Calculated properties

With GGA-PBEsol, we obtain for zinc-blende CdTe in F-43m (+1% biaxial strain in the (001) plane) a wavenumber of the lowest-lying optical phonon at the Brillouin zone centre (negative if imaginary) of 139.0 cm⁻¹, a κl,avg (300 K) of 6.442 W/(m·K), a lattice contribution to the thermal conductivity normal to the c axis at 300 K of 6.442 W/(m·K), a c-axis κ_lat at 300 K of 6.441 W/(m·K) and a Tr(κL)/3 at 300 K with zero isotopic mass variance of 6.592 W/(m·K). In the lab, unstrained CdTe (F-43m) shows a thermal conductivity of 0.06 W/(cm K) (298 K, approximate value) and a thermal conductivity of 7.5 W/(m K) (300 K). In the lab, unstrained CdTe (sphalerite, F-43m) shows a thermal conductivity of 5.85 W/(m K) (300 K). With r²SCAN, we obtain for Th3Ge2 in P4/mbm a phonon-limited resistivity at 300 K along the most conductive direction (r2SCAN) of 58.79 uOhm cm, a resistivity ratio of the least conductive to the most conductive direction at the r2SCAN level of 1.25, an electrical resistivity due to phonon scattering at 77 K, calculated with Ziman's formula and the r2SCAN functional of 13.37 uOhm cm, a temperature coefficient of the phonon-limited resistivity at 300 K in r2SCAN of 0.343 % per K, a r2SCAN Drude scattering time τ at 300 K of 8.5 fs and a ħω_p (r²SCAN) of 3.03 eV. Calculations on SrMn2O4 in P21/m with r2SCAN+U yield a net magnetization of 0.00 μB per atom. With r²SCAN, we obtain for La2BeP4 in I-42d a density ρ of 4.50 g/cc, a formation energy with respect to competing phases of 186 meV/atom and a cohesive energy per atom of 4.63 eV atom⁻¹. Calculations on LiInS2 in Pm with r²SCAN yield a clamped-ion dielectric permittivity ε(∞) of 4.69, a wavenumber of the lowest optical phonon at the Γ point of 27 cm⁻¹ and a highest optical phonon frequency for q → 0 including the nonanalytic term of 446 cm⁻¹. Calculations on Rb2BeP2 in Cmc21 with r²SCAN yield an average volume per atom of 25.5 A^3/atom. Calculations on Sr2MnWO6 in R-3 with r2SCAN+U yield a net magnetization of 0.10 μB per atom. With PET-MAD-S 1.6 (machine-learned potential), we obtain for δ′-NbN ((0001) plane strained biaxially by -1%) a wavenumber of the lowest-lying optical phonon at the Brillouin zone centre (negative if imaginary) of 184.1 cm⁻¹. Calculations on neutral interstitial aluminum in In3Al2As5 in Cm (30-atom simulation cell) with GGA-PBE yield a maximum host-atom displacement of 0.122 angstrom. Calculations on N3SO2F in Cc with r2SCAN+D4 yield a theoretical min. direct gap of 4.99 eV. Calculations on Zr5Sb3Se in P63/mcm with r²SCAN yield a density ρ of 7.71 g/cc, a formation energy with respect to competing phases of 33 meV/atom, a cohesive energy per atom of 5.25 eV atom⁻¹ and a DOS at the Fermi level of 0.61 per eV per atom. With r2SCAN+rVV10, we obtain for Ta3O7F in Pmma a static εr of 43.3. With RPBE, we obtain for NaCl-type SnSb an average volume per atom of 30.8 A^3/atom. As measured, it has a volume of 28.79 Å³/atom (diffraction). With GGA-PBE, we obtain for ScRhSi2 in Pnma an average volume per atom of 15.3 A^3/atom. As measured, it has a volume of 15.06 Å³/atom (diffraction). With GGA-PBE, we obtain for CsKIBr in Pmmn a net magnetization of 0.00 μB per atom. Calculations on UCoH in Cmcm (spin-unpolarized) with r²SCAN yield an average volume per atom of 12.3 A^3/atom.